DFT results

Ga2PtY (Cmcm, No. 63) by r2SCAN → shear modulus μ 59.6 GPa, Young's modulus 153 GPa, Poisson's ratio 0.28, crystallographic density Dx 9.60 g/cm3, B 114 GPa, universal anisotropy index A^U 0.67
AuSr2Sb (Fm-3m, No. 225) by r²SCAN+rVV10 → shear modulus μ 26 GPa, Young's modulus 64 GPa
NH4SnSO4F (P21/c, No. 14) by r²SCAN+rVV10 → effective mass of electrons 1.10 m_e
monazite-type YPO4 by r2SCAN → main component Vzz of the EFG tensor at Y 6.27 ×10²¹ V/m², EFG asymmetry parameter η at the Y site 0.41, main component Vzz of the EFG tensor at P -1.06 ×10²¹ V/m², EFG asymmetry parameter η at the P site 0.48
cubic BaF2 (Fm-3m, No. 225), (110)-plane biaxial strain: +1.6%, cell clamped out of plane by PET-OMat-S (machine-learned potential) (remark: without LO-TO splitting) → highest optical phonon frequency at Γ 226 1/cm; vs expt.: unstrained BaF2 (fluorite, Fm-3m): highest zone-centre phonon = 240.9 cm⁻¹ (single crystal, 300 K, Raman spectroscopy)
SnInAgS4 (Imma, No. 74) by HSE06 → calculated minimum direct energy gap 1.57 eV, calculated band gap in the presence of spin-orbit coupling 1.45 eV, calculated spin-orbit-corrected direct band-gap energy 1.57 eV
Pb2C2O4Cl2 (C2/m, No. 12), holes in the valence band by r²SCAN + spin-orbit coupling → thermopower at 600 K for a doping level of 1e+18 cm⁻³ 793 μV K⁻¹, thermopower at 600 K for a doping level of 1e+19 cm⁻³ 595 μV K⁻¹, thermopower at 600 K for a doping level of 1e+20 cm⁻³ 397 μV K⁻¹, thermopower at 600 K for a doping level of 1e+21 cm⁻³ 202 μV K⁻¹
Co2CaO6 (P-31m, No. 162), uniaxial [11-20] strain of +1.5% by HSE06 (remark: doubtful: the run may have ended in a false, metastable or unconverged electronic or spin state) → near-EF spin polarization -100 %